Simulation summary

compound, space group, system, theory, remark, result, expt.
Mg4PbP2Bi2, P4/mmm, -, DFT (PBEsol), -, mean atomic volume 27.2 Å^3/atom, -
Ce2Ge3O9, P-1, -, r2SCAN+U, -, me* 0.55 m₀, -
ordered Hg0.125Cd0.875Te, "F-43m, cubic", -, r2SCAN+rVV10 and r2SCAN, -, "highest thickness-shear piezoelectric coupling K² 0.4 %; largest thin-film piezoelectric coefficient e31,f 0.10 C/m2; maximum piezoelectric energy-harvesting figure of merit (FOM) 0.1 GPa", -
Ca4Ti4GeSi3O20, "P1, triclinic", -, r2SCAN meta-GGA, signs depend on the cell's orientation, piezoelectric stress coefficient e11 -0.03 C/m2; piezoelectric stress coefficient e12 1.06 C/m2; piezoelectric stress coefficient e13 0.26 C/m2; piezoelectric stress coefficient e14 0.06 C/m2; piezoelectric stress coefficient e15 -0.03 C/m2; piezoelectric stress coefficient e16 -0.65 C/m2, -
CH2ClHgN5, "P2_1/c, monoclinic", -, r2SCAN+rVV10, -, C quadrupolar asymmetry parameter ηQ 0.61; electric field gradient Vzz at Cl -4.50 ×10²¹ V/m²; Cl quadrupolar asymmetry parameter ηQ 0.77; magnitude of e²qQ/h at the Cl site 8.89 MHz; highest nuclear quadrupole resonance frequency of chlorine 4.86 MHz, -
TaNb2O5, "R-3, rhombohedral", -, r2SCAN meta-GGA, -, theoretical density 7.18 g/cm^3; ΔE vs. competing phases 58 meV/atom; energy of cohesion 7.05 eV atom⁻¹, -
MgHfIrCu, "F-43m, cubic", -, r2SCAN meta-GGA, -, hafnium 5d density of states at the Fermi energy per eV per hafnium atom 0.85; iridium 5d density of states at the Fermi energy per eV per iridium atom 0.53; copper 3d density of states at the Fermi energy per eV per copper atom 0.15, -
AlGa3N4 (010) (Cm) [wurtzite (11-20)]/4H SiC (11-20) interface, -, -, r2SCAN+rVV10, -, ideal work of separation 4.74 J m⁻²; shortest film–substrate distance 1.79 angstrom; interface dipole -1.29 eV, -
BeZnGe2As4, I-42m, at 300 K, r2SCAN meta-GGA, -, "lattice thermal conductivity along the a axis 31 W/(m·K); κL,b 31 W/(m·K); κ_lat (c axis) 24 W/(m·K)", -
Sc2Si2N4Se, "P2_1, monoclinic", -, r2SCAN+rVV10, -, mean atomic volume 12.8 Å^3/atom, -
InNbO4, "C2/m, monoclinic", point defect H_i, r2SCAN with HSE06 band edges, further charges may be stable, full width at half maximum of the emission band at 300 K for hole capture at charge 0 0.62 eV, -
Ga4PAs2Sb, "I-4, tetragonal", -, r2SCAN+rVV10, -, ΔEf -0.37 eV atom⁻¹, -
h-BN, "P6_3/mmc, hexagonal", at 2 GPa, r2SCAN+rVV10, doubtful, lattice contribution to the c-axis thermal conductivity at 300 K 12.72 W/(m·K), "BN (hexagonal (α-BN), P63/mmc) at ambient pressure: thermal conductivity = 2.9 W/(m K) (along c)"
LuUO4, "R-3m, rhombohedral", -, r2SCAN+U, -, splitting between the top valence band and the next same-spin band 1.59 eV, -
ScHBrCl, P63mc, -, r2SCAN+rVV10, without LO-TO splitting, highest phonon wavenumber at q = 0 (without LO–TO splitting) 1160 cm-1, -
MgP2O6, "C2/c, monoclinic", "point defect C_O, site 8f at 0.08 0.11 0.15, in the growth that favours it most", r2SCAN with HSE06 band edges, -, defect formation energy with EF halfway between the VBM and CBM 3.79 eV, -
1T-PtS2, -, -, DFT-LDA, doubtful: it relaxed to a cell whose proportions differ from the given one's by over 8%, mean atomic volume 16.5 Å^3/atom, volume = 18.26 Å³/atom (diffraction)
Hf2CoAl3, "P6_3/mmc, hexagonal", -, r2SCAN meta-GGA, -, ΔEf -0.52 eV atom⁻¹, -
Ag2PbZrCl8, "P-1, triclinic", -, r2SCAN+rVV10, -, ΔEf -1.45 eV atom⁻¹, -
Li2UBr6, P-31c, -, r2SCAN+rVV10, -, net magnetization 0.22 μB per atom, -
Sr6Ge2N, "P2_1/c, monoclinic", -, r2SCAN meta-GGA, -, electron count per formula unit in the interstitial region 0.47, -
interface between NiB and AlGaAs2 (001), -, -, r2SCAN with HSE06 band edges, this method failed its lab check, Schottky barrier to the conduction band 0.81 eV; Schottky barrier to the valence band 0.93 eV, -
Pt5Si, "C2/m, monoclinic", -, r2SCAN meta-GGA, -, density of states at the Fermi energy 0.68 per eV per atom, -
NiGeTeO6, P-31c, -, r2SCAN+U, -, mean atomic volume 10.6 Å^3/atom, -
KMg4Bi3, "R-3m, rhombohedral", -, HSE06 hybrid DFT, -, theoretical density 4.906 g/cm^3; mean NN distance 2.964 angstrom; unit cell dimension a 4.822 angstrom; cell parameter along the c axis 38.48 angstrom; avg. 1NN shell distance (Bi site) 2.983 angstrom, -
Ti4CuAlN2, "P-6m2, hexagonal", -, r2SCAN meta-GGA, -, wavelength at the reflectance minimum 630 nm; reflectance at the dip 46 %, -
CdHg2Zn3S6, Pmm2, -, Stillinger-Weber (force field), -, lowest zone-center optical phonon frequency (negative if imaginary) 33.00 cm-1, -
Na2PbNiO4, "P2/m, monoclinic", temperature: 300, r2SCAN+U, without scattering by spins, "lattice thermal conductivity along the most conductive direction at 300 K (BTE, r2SCAN+U) 7.42 W/(m·K); κl,avg (300 K, isotopically pure, BTE, r²SCAN+U) 5.71 W/(m·K); lattice thermal conductivity along the a axis at 300 K from the Boltzmann transport equation with r2SCAN+U 6.10 W/(m·K); b-axis κL at 300 K from the phonon BTE with r2SCAN+U 7.42 W/(m·K); κph ∥ c (300 K, BTE, r2SCAN with Hubbard U) 3.93 W/(m·K)", -
Ca2ScSbO6, "C2/m, monoclinic", -, r2SCAN meta-GGA, -, occupation n_2p per O atom 5.2; centroid of the occupied O 2p PDOS (E_VBM = 0) -1.78 eV, -
CuZnInSe3, "Cm, monoclinic", -, PET-OMat-S+D3(BJ) (machine-learned potential), without LO-TO splitting, highest phonon wavenumber at q = 0 (without LO–TO splitting) 230 cm-1, -
K2WO2F4, "C2/m, monoclinic", -, r2SCAN + SOC, -, valence-band spin splitting 0.00 meV; linear-in-k valence-band spin-splitting parameter 0.00 eV Å; conduction band spin-splitting energy 0.00 meV; linear spin-splitting coefficient of the conduction band 0.00 eV Å, -
Sr2MgPd3Ga4, "P-4m2, tetragonal", -, r2SCAN meta-GGA, -, ΔEf -0.63 eV atom⁻¹, -